r²SCAN predicts that BaAlSiH [P3m1] has an average volume per atom of 21.2 Å³/atom.

r²SCAN+U predicts that Al4VO7 [Cmcm] (at 600 K) has a cubic anharmonicity of the forces at classical thermal amplitudes as a percentage of the harmonic term of 20, a % of heat-carrying phonon scattering from 4ph processes of 11 and a coherence contribution to lattice thermal conductivity in percent of 10.

r²SCAN+rVV10 predicts that SrPdBr5 [C2/c] has a distance to the convex hull of 40 meV atom⁻¹, an atomisation energy per atom of 3.17 eV/atom and a density ρ of 4.56 g/cm3.

r²SCAN gives Y3ThP4 [Cmmm] a density ρ of 5.49 g/cm3, an energy relative to the most stable decomposition products of 2 meV atom⁻¹, an atomisation energy per atom of 5.83 eV/atom and a DOS at E_F of 0.21 per eV per atom.

r²SCAN predicts that GaB4As3PSb [P1] (-2.4% uniaxial strain along [100]) has a lowest Γ-point phonon frequency excluding acoustic modes (imaginary reported as negative) of 151.1 cm^-1, a mean clamped-ion dielectric constant of 10.49 and a mean long-wavelength refractive index of 3.240.

r²SCAN shifted to the HSE06 gap predicts that Cs2K3OsO6 [C2/m] has a calculated E_onset − E_g of 0.04 eV, a direct-transition absorption onset at α = 10 × 10⁴ cm⁻¹ of 1.47 eV, a direct absorption coefficient at 589 nm of 0.00 per μm and a theoretical maximum power conversion efficiency of a 0.5 μm thick solar cell from direct absorption of 15.7 %.

HSE06 predicts that barium yttrium oxide (BaY2O4) [Pnma] has a HSE06 lattice thermal conductivity in the a direction at 300 K from the phonon BTE of 3.68 W/m-K, a b-axis lattice thermal conductivity at 300 K (HSE06, phonon BTE) of 8.13 W/m-K, a c-axis κ_l at T = 300 K obtained by solving the BTE at the HSE06 level of 3.10 W/m-K, a phonon mean free path at which the normalized cumulative κ_L reaches 0.5 (BTE with HSE06, T = 300 K) of 27.2 nm, a HSE06-BTE average κ_lat at 300 K with no isotope scattering of 4.99 W/m-K and a four-phonon scattering fraction for heat-carrying phonons at 300 K (BTE, HSE06) of 5.4 %. As measured, it has a thermal conductivity of 3.1 W/(m K) (orthorhombic, 298 K) and a thermal conductivity of 3.9 W/(m K) (polycrystal, 88% dense, 298 K, laser flash with Neumann-Kopp heat capacity).

HSE06 with spin–orbit coupling predicts that electron transport in antiperovskite lithium oxybromide [Pm-3m] has a thermoelectric power at 300 K and a carrier density of 1e+18 cm⁻³ of -494 μV K⁻¹, a thermoelectric power at 300 K and a carrier density of 1e+19 cm⁻³ of -299 μV K⁻¹, a thermoelectric power at 300 K and a carrier density of 1e+20 cm⁻³ of -125 μV K⁻¹ and a thermoelectric power at 300 K and a carrier density of 1e+21 cm⁻³ of -37 μV K⁻¹.

r²SCAN+U predicts that Cr2PaNpO8 [C2] has a distance to the convex hull of 60 meV atom⁻¹, a density ρ of 8.21 g/cm3 and an energy of formation including the spin-orbit interaction of -3.103 eV/atom.

r²SCAN gives Mg3HgS4 [P-43m] (at 300 K) a cubic anharmonicity of the forces at classical thermal amplitudes as a percentage of the harmonic term of 23, a % of heat-carrying phonon scattering from 4ph processes of 23 and a coherence contribution to lattice thermal conductivity in percent of 4.

r²SCAN+rVV10 gives K2CaCdBi2 [Ibam] a nearest-neighbour Cd–Bi distance of 3.06 angstrom, a nearest-neighbour Ca–Bi distance of 3.16 angstrom and a nearest-neighbour K–Bi distance of 3.54 angstrom.

r²SCAN+U predicts that Co2Mn(PO4)2 [P2_1/c] has a nearest-neighbour P–O distance of 1.53 angstrom, a nearest-neighbour Co–O distance of 1.98 angstrom and a nearest-neighbour Mn–O distance of 2.11 angstrom.

r²SCAN predicts that Ca2Ir4GaGe3 [P-4m2] has an average volume per atom of 17.9 Å³/atom.

r²SCAN with HSE06 band edges gives hydrogen at an interstitial site (H_i) in Cu2InAlSe4 [I-42m] an E(-/+) - E_VBM of 0.87 eV and an E_CBM - E(-/+) of 0.31 eV.

r²SCAN shifted to the HSE06 gap gives BaCu(SeO3)2 [Pmn2_1] a refractive index for 589 nm light polarised parallel to the a-axis of 1.87, an index of refraction for b-polarized light (589 nm) of 1.83 and a real part of the refractive index for E ∥ c at 589 nm of 1.85.

r²SCAN gives Ba2Pd5Au5 [Pmmm] a stiffness coefficient c44 of 36.5 GPa, a stiffness coefficient c55 of 40.1 GPa and a stiffness coefficient c66 of 46.4 GPa.

HSE06 gives K2NiO2 [I4/mmm] a maximum absolute local magnetic moment on Ni (atomic-sphere integration) of 1.43 Bohr magnetons and a maximum absolute local magnetic moment on O (atomic-sphere integration) of 0.26 Bohr magnetons.

PBEsol predicts that ScZr3Ga2 [P-4m2] has a DOS within ~0.2 eV of E_F of 0.859 states/eV per atom, a free-carrier plasma energy averaged over all directions of 3.265 eV, an intraband plasma frequency ω_p (E ∥ ab) of 3.501 eV, an intraband plasma frequency ω_p (E ∥ c) of 2.734 eV, a direction-averaged ρλ of 15.71 10⁻¹⁶ Ω m² and a product of resistivity and electron mean free path in the ab plane of 13.43 10⁻¹⁶ Ω m².

r²SCAN gives Sr8NiRh2 [P-1] a J_s of 0.014 T and a spin polarization of the density of states at the Fermi level of 9 %.

r²SCAN+rVV10 predicts that In4IBr3 [Cmmm] has an In 5s orbital occupancy per atom of 1.9, an In 5s-band center vs. VBM (occupied states) of -3.38 eV, an In 5p orbital occupancy per atom of 0.9, an I 5p orbital occupancy per atom of 5.2, an I 5p-band center vs. VBM (occupied states) of -3.05 eV and a Br 4p orbital occupancy per atom of 5.3.

r²SCAN with HSE06 band edges gives a manganese dopant on a gallium site (Mn_Ga) in cubic gallium arsenide a number of unpaired electrons (q = 0) of 4 and a number of unpaired electrons (q = -1) of 5.

r²SCAN gives Fe5B12N12Se2S3 [P1] a magnetic moment of 0.00 μ_B/atom.

HSE06 gives SrCoF6 [R-3m] (+2.25% uniaxial strain along [1-100], other dimensions held) (remark: doubtful: a missing or small moment may come from starting with too little spin, or none) a magnetic moment of 0.12 μ_B/atom.

PBEsol predicts that K2ZnSnTe4 [I-42m] has a conduction-band effective mass of 0.26 m_e.